Simulation summary

Formula, Symmetry, Case, Theory, Result, lab value
thallium(I) fluoride, No. 129, at a pressure of 0.5 GPa, r²SCAN+rVV10, a-axis length 3.625 angstrom; c lattice constant 6.072 angstrom; D_calc 9.295 g cm⁻³; mean distance to the closest neighbouring atom 2.419 angstrom; shortest F–X distance (X in the first shell) 2.419 angstrom; longest F bond length in the first coordination shell 2.680 angstrom, "TlF (P4/nmm) at ambient pressure: a = 3.783, c = 6.123 Å (diffraction); TlF (Pbcm) at ambient pressure: density 8.23 g/cm³ (277 K)"
WMo3Se4S4, P-6m2, -, r²SCAN+rVV10, E above hull 29 meV per atom; atomization energy per atom 4.95 eV atom⁻¹; D_calc 6.56 g cm⁻³; ΔEf with SOC -0.819 eV atom⁻¹, -